DFT results

crystal & space group & case & method & remark & result & measured \\
\hline
Sn4Mn3PdY2 & P-4m2, no. 115 & - & hybrid DFT (HSE06) & - & calculated energy gap 0.00 eV & - \\
Cu2Sc2Sb & P4/mbm, no. 127 & - & DFT (r2SCAN) & - & worst-axis resistivity scaling figure of merit ρ0 × λ 46.6 ×10⁻¹⁶ Ω m² & - \\
WTl2KCl8 & P2/m, no. 10 & - & r²SCAN+U+rVV10 & - & zz component of the K electric-field-gradient tensor in its principal axis system -1.57 ×10²¹ V/m²; asymmetry parameter of the electric field gradient at K 0.86; magnitude of CQ(K) 2.29 MHz; highest K NQR frequency 1.28 MHz; zz component of the Tl electric-field-gradient tensor in its principal axis system 18.1 ×10²¹ V/m²; asymmetry parameter of the electric field gradient at Tl 0.64 & - \\
ZrNiP2 & P4/nmm & (112) surface, ending in P over Zr & DFT (r2SCAN) & - & outward relaxation of surface P atoms relative to the slab center 0.00 Å & - \\
CeTl2F6 & Immm, no. 71 & - & r²SCAN + SOC & - & spin splitting of the valence band 0.00 meV; valence-band spin-splitting coefficient α 0.00 eV Å; magnitude of the conduction-band spin splitting 0.00 meV; conduction band spin splitting parameter αc 0.00 eV Å & - \\
Fe6GaGe & P4/mmm & - & DFT (r2SCAN) & - & per-atom electron population of the occupied Fe(3d) states 6.8; occupied Fe 3d band centre relative to EF -2.67 eV; per-atom electron population of the occupied Ga(4s) states 1.3; occupied Ga 4s band centre relative to EF -7.95 eV; per-atom electron population of the occupied Ga(4p) states 2.9; occupied Ga 4p band centre relative to EF -3.97 eV & - \\
AgPt3B & Imm2, no. 44 & - & DFT (r2SCAN) & - & volume per atom 14.3 Å³/atom & - \\
Tb2SiO4Se & Pbcm, no. 57 & - & hybrid DFT (HSE06) & 4f levels left out & calculated energy gap 3.71 eV & - \\
Ga5Co11Mn4 & R-3m, no. 166 & neutral missing Co atom, site 6c at 0 0 0.05, Co-rich & DFT (r2SCAN) & - & formation energy before relaxation 1.08 eV; change in net magnetisation 0.6 μB & - \\
BaCuSe2 & P4/nmm & (100) surface, 9.1 Å film & DFT-PBEsol & doubtful & D(E) averaged from about 0.2 eV below to about 0.2 eV above EF 0.413 states/eV per atom & - \\
cubic InP & F-43m, no. 216 & C-vacancy pair (C_P–v_In) & hybrid DFT (HSE06) & C_P–v_In can rearrange into a lower defect; shallow levels aren't counted & min. stable charge state -3 e & - \\
L12 AlNi3 & - & - & DFT (r2SCAN) & - & shear elastic modulus 102 GPa; E 261 GPa; ν 0.28; mass density 7.69 g cm⁻³; bulk modulus B 203 GPa; universal anisotropic index 1.4 & shear modulus = 77.3 GPa (L1_2), Young's modulus = 201 GPa (γ', polycrystalline average), Poisson's ratio = 0.305 (cubic L12, ceramic, 300 K), density = 7.5 g/cm³, bulk modulus = 179.3 GPa (L1_2) \\